Computed values

## TiBaO3 in No. 20, potassium-on-barium substitution, 8c site (0.01, 0.33, 0.1), most favorable growth conditions for this defect
r2SCAN with HSE06 band edges results
ΔH_f (E_F = E_VBM + E_g/2): 0.07 eV

## SnRh3La2 in No. 166
DFT-r2SCAN results
EFG V_zz (La): 8.37 ×10²¹ V/m²
η_Q(La): 0.00
magnitude of C_Q(La): 41.7 MHz
highest-frequency La NQR line: 8.93 MHz
EFG V_zz (Rh): 9.04 ×10²¹ V/m²
η_Q(Rh): 0.56

## C14H24F4N4Ti in No. 2
r2SCAN+rVV10 results
2p-projected electron count per N site in the occupied bands: 3.1
occupied N 2p band centre relative to the VBM: -5.69 eV
1s-projected electron count per H site in the occupied bands: 0.6
occupied H 1s band centre relative to the VBM: -5.17 eV
3d-projected electron count per Ti site in the occupied bands: 1.9
occupied Ti 3d band centre relative to the VBM: -4.22 eV

## SbSe9 glass
r2SCAN+rVV10 results
remark: a learned potential made the glass; this method failed its lab check; its conductivities tend to be low
κ_AF at room temperature: 0.131 W m-1 K-1
thermal diffusivity at room temperature: 0.103 mm²/s

## GaCuFe2 in No. 139
DFT-HSE06 results
calculated band gap E_g: 0.0 eV

## BiIn2Ca in No. 123
r2SCAN+rVV10 results
cell volume per atom: 27 A^3/atom

## PtSiSb in No. 61
r2SCAN+SOC results
remark: The undoped crystal's own electrons and holes change the coefficient by 10 μV/K or more up to 10¹⁸ per cm³ at 300 K, up to 10¹⁹ at 600 K and up to 10²⁰ at 900 K, and the second set's often at heavier doping and lower temperature too. Those values hang on the gap, and on giving electrons and holes the same relaxation time. HSE06 gives these bands a gap of 0.40 eV
c-axis Seebeck coefficient α_c (undoped, T = 300 K): 428 μV/K
c-axis Seebeck coefficient α_c (undoped, T = 600 K): 290 μV/K
c-axis Seebeck coefficient α_c (undoped, T = 900 K): 189 μV/K

## In5Al in P4/mmm
DFT-r2SCAN results
ε_1 at 633 nm: -46
imaginary dielectric function ε_2(633 nm): 14

## PdSrBaO3 in No. 44
DFT-r2SCAN results
bulk modulus B_0: 102 GPa

## HfSnO4 in Cmmm, at 300 K
DFT-r2SCAN results
a-axis lattice thermal conductivity: 27 W m-1 K-1
κ_lat (b axis): 25 W m-1 K-1
κ_L,c: 47 W m-1 K-1

## Ti2WTa3C6 in No. 2, neutral carbon vacancy (next to 3 Ta and 3 Ti), 24 atoms per supercell
DFT-r2SCAN results
density of states within about 0.4 eV of the Fermi energy: 0.324 states/eV per atom

## Al4CO4 in No. 36, at 300 kelvin
DFT-r2SCAN results
a-axis lattice thermal conductivity: 60 W m-1 K-1
κ_lat (b axis): 37 W m-1 K-1
κ_L,c: 46 W m-1 K-1

## YRh2IrC in P4/mmm
DFT-r2SCAN results
color coordinate L*: 78
CIELAB a*: 2
CIELAB b*: 2
colour coordinate C* (CIELAB): 3

## ordered CuTe0.5Se1.5 in No. 9
DFT-PBEsol results
remark: doubtful: the gap is so narrow that the bands may be inverted
CBM effective mass: 0.49 m₀

## Ca4Mn2O7 in Cmce
r2SCAN+U results
m_h* (∥ c): 0.85 m₀
hole mass along the b-axis: 1.8 m₀

## FePt12Al3 in P4/mmm
DFT-r2SCAN results
d(log moment)/d(log volume): 0.25
hydrostatic bulk modulus: 248 GPa

## Mg5ZnO6 in P-3m1, neutral O vacancy (site 1 of 3), 48-atom cell
DFT-HSE06 results
calculated maximum gap around the Fermi energy: 2.161 eV
calculated highest occupied to lowest unoccupied eigenvalue gap: 2.096 eV

## Na4LiPu3O12 in Im-3m
DFT-r2SCAN results
distance between the nearest plutonium and oxygen atoms: 1.88 Å
distance between the nearest lithium and oxygen atoms: 2.29 Å
distance between the nearest sodium and oxygen atoms: 2.94 Å

## RhTiAs in No. 189
DFT-r2SCAN results
E_f: -0.9 eV atom⁻¹

## LiSrNiF6 in P-31c
r2SCAN+U results
total magnetic moment per atom: 0.0 Bohr magnetons per atom

## YZn2In in Pmma
DFT-r2SCAN results
Zn–Zn nearest-neighbor distance: 2.58 Å
distance between the nearest zinc and indium atoms: 2.84 Å
distance between the nearest yttrium and zinc atoms: 2.97 Å

## Bi2P4O13 in No. 15, interstitial lithium atom, at the defect's most favorable μ limit
r2SCAN with HSE06 band edges results
ΔH_f (E_F = E_VBM + E_g/2): 0.60 eV

## GaS in No. 166
rVV10 results
lowest ω_opt(Γ) (< 0 if imaginary): 71.06 cm-1
direction-averaged lattice contribution to the thermal conductivity at room temperature: 17.25 W m-1 K-1
300 K lattice thermal conductivity (LTC) transverse to the c axis: 24.60 W m-1 K-1
c-axis lattice thermal conductivity at room temperature: 2.568 W m-1 K-1
orientation-averaged phonon thermal conductivity at room temperature for isotopically pure material: 18.08 W m-1 K-1
experiment: GaS (P63/mmc): thermal conductivity = 10 W/(m K) (single crystal, in the basal plane, 295 K, steady-state heat flow)

## Ru2FeV3 in No. 123
DFT-r2SCAN results
total magnetic moment per atom: 0.1 Bohr magnetons per atom